Simulation summary

Within r2SCAN+U, MnSnF6 in R-3 is found to have a mean Bader basin volume (Mn) of 9.9 Å³, a mean Bader basin volume (Sn) of 9.3 Å³ and a mean Bader basin volume (F) of 15.9 Å³.
Sr2PdCu in R3m (-3% biaxial strain in the (11-20) plane) was studied in mBEEF, where its density of states within about 0.2 eV of the Fermi level equals 0.644 states/eV per atom and its mean Fermi velocity equals 4.731 10⁵ m/s.
Within PET-OMat-S (machine-learned potential), PdNi2Sn in P4/mmm is found to have a bulk modulus of 158 GPa.
Within SevenNet-l3i5 (machine-learned potential), Cu2Ga2O5 in R3m (remark: without LO-TO splitting) is found to have a highest zone-center phonon of 635 cm-1.
Experiment gives GdH3 (P-3c1) a volume of 10.13 Å³/atom (diffraction). GdH3 in P63/mmc was studied in DFT-PBEsol, where its volume equals 9.6 Å³/atom.
Within r2SCAN+rVV10, a film of pyrochlore Ca2Ta2O7(110) on cubic LuNiSb(110) is found to have a work of separation of 1.07 J/m², a shortest distance across of 2.05 Å and an interface dipole of -0.09 eV.
Within r2SCAN+rVV10, K8PaO6 in R-3 is found to have a colour CIELAB (L*) of 32, a colour CIELAB (a*) of 6, a colour CIELAB (b*) of -18 and a colour CIELAB (C*) of 19.
Within DFT-r2SCAN, Sc4Ir2Si in R-3m is found to have an interband ε2 (0.5 eV) of 31, an interband ε2 (0.75 eV) of 19, an interband ε2 (1 eV) of 24, an interband ε2 (1.25 eV) of 28, an interband ε2 (1.5 eV) of 26 and an interband ε2 (2 eV) of 16.
Within r2SCAN with HSE06 band edges, a lithium interstitial in LiNb3O8 in Cmcm (in the growth that favours it most) (remark: further charges may be stable) is found to have a formation energy with Fermi level at valence band top (charge +1) of -3.30 eV.
Within r2SCAN-L, CaPdPtGa2 in I-4m2 is found to have a density of states within about 0.2 eV of the Fermi level of 0.481 states/eV per atom.
Within DFT-HSE06, AuAlS2 in P2/c is found to have a lattice constant a of 6.955 Å, a lattice constant b of 3.550 Å, a lattice constant c of 6.151 Å, a density of 6.354 g/cm³, a mean distance to the nearest neighbour of 2.345 Å and a β of the conventional cell of 97.45 °.
Within r2SCAN+U, BiCoRhO6 in P312 is found to have a field gradient Vzz (Bi) of -10.2 ×10²¹ V/m², a field gradient's asymmetry (Bi) of 0.00, a quadrupole coupling size (Bi) of 104 MHz, a highest NQR line (Bi) of 17.3 MHz, a field gradient Vzz (Co) of 0.12 ×10²¹ V/m² and a field gradient's asymmetry (Co) of 0.00.
Within r2SCAN+rVV10, Cs2HgSbBr6 in Fm-3m is found to have a volume of 36.6 Å³/atom.
Within r2SCAN+U, MgTi3V5O16 in P1 is found to have a field gradient Vzz (Mg) of 1.26 ×10²¹ V/m², a field gradient's asymmetry (Mg) of 0.20, a quadrupole coupling size (Mg) of 6.07 MHz and a highest NQR line (Mg) of 1.81 MHz.
Pm-3m CsPbCl3(110) on Ia-3 Gd2O3(110) was studied in r2SCAN+rVV10, where its work of separation equals 0.86 J/m², its shortest distance across equals 2.19 Å and its interface dipole equals 1.13 eV.
La2Mg3Ni2Al in Cm was studied in DFT-r2SCAN, where its reflectance (450 nm) equals 59 %, its reflectance (550 nm) equals 59 %, its reflectance (633 nm) equals 59 % and its reflectance (650 nm) equals 59 %.
Within DFT-r2SCAN, ordered In0.5Al0.5S in C2/m is found to have a theoretical band gap of 0.00 eV.
Within r2SCAN+rVV10, Cs2Pt3S4 in Fmmm is found to have a formation energy of -0.88 eV/atom.
Within r2SCAN+rVV10, ordered SrTe0.75Se0.25 in P2/c (at 600 K) is found to have a frequency below which heat is carried (50%) of 46 cm-1 and a frequency below which heat is carried (90%) of 89 cm-1.
Within DFT-r2SCAN, BaYMgNbO6 in P1 is found to have an electron effective mass of 2.70 m_e.
FeNi5 in Cmmm was studied in DFT-r2SCAN, where its field gradient Vzz (Fe) equals -0.66 ×10²¹ V/m² and its field gradient's asymmetry (Fe) equals 0.18.
Within r2SCAN+rVV10, a-Zn0.56Si0.24In0.12Ga0.08O1.34 (remark: a learned potential made the glass; this method failed its lab check; its conductivities tend to be low) is found to have a Allen-Feldman thermal conductivity at 300 K of 0.667 W/(m K) and a thermal diffusivity at 300 K of 0.274 mm²/s.
Within r2SCAN+rVV10, a film of cubic ZrN(100) on orthorhombic BaTiO3(100) is found to have a shortest distance across of 2.08 Å and an interface dipole of -2.09 eV.
Within DFT-PBEsol, Ti2AgB2 in Cmmm is found to have a lowest optical phonon at the zone centre (negative if imaginary) of 153.6 cm⁻¹.
LaRhHg in Cmcm was studied in DFT-r2SCAN, where its nearest neighbours (Rh–Hg) equals 2.77 Å and its nearest neighbours (La–Rh) equals 2.92 Å.
Within r2SCAN+U+rVV10, K2MnInBr6 in P-1 is found to have an energy above hull of 59 meV/atom and a density of 3.88 g/cm³.
Within r2SCAN with HSE06 band edges, barium-site potassium in Ruddlesden-Popper Ba2SnO4 (remark: further charges may be stable) is found to have an emission width at 300 K (electron capture at charge 0) of 0.56 eV.
Within DFT-r2SCAN, CaTm2S4 in Pnma (at 300 K) is found to have a lattice thermal conductivity of 3.6 W/(m K), an isotopically pure lattice thermal conductivity of 3.7 W/(m K), a lattice thermal conductivity in 100 nm grains of 2.3 W/(m K), a lattice thermal diffusivity of 2.2 mm²/s, an isochoric heat capacity of 1.67 MJ/(m³ K) and a heat capacity weighted anharmonic linewidth percent of frequency of 1.7.
CaFe3Ti4O12 in Im-3 was studied in r2SCAN+U (remark: not an altermagnet), where its spin polarisation of a current along its best direction equals 0.00 %, its largest altermagnetic splitting equals 0.00 eV and its mean altermagnetic splitting equals 0.000 eV.
Ti2Ta8Ru in C2/m was studied in DFT-r2SCAN, where its plasma frequency equals 3.98 eV, its rms Fermi velocity equals 2.98 ×10⁵ m/s, its resistivity times mean free path equals 10.2 ×10⁻¹⁶ Ω m², its lowest plasma frequency equals 3.64 eV, its highest plasma frequency equals 4.52 eV and its resistivity times mean free path along best axis equals 8.37 ×10⁻¹⁶ Ω m².
LiCeF5 in I41/a was studied in the Bethe-Salpeter equation (on r2SCAN's bands), where its binding energy of the lowest singlet exciton by the Bethe-Salpeter equation equals 1.961 eV and its separation of the lowest singlet from the first that isn't dark equals 15 meV.
ScNi2Si2 in I4/mmm was studied in DFT-r2SCAN, where its formation energy equals -0.81 eV/atom.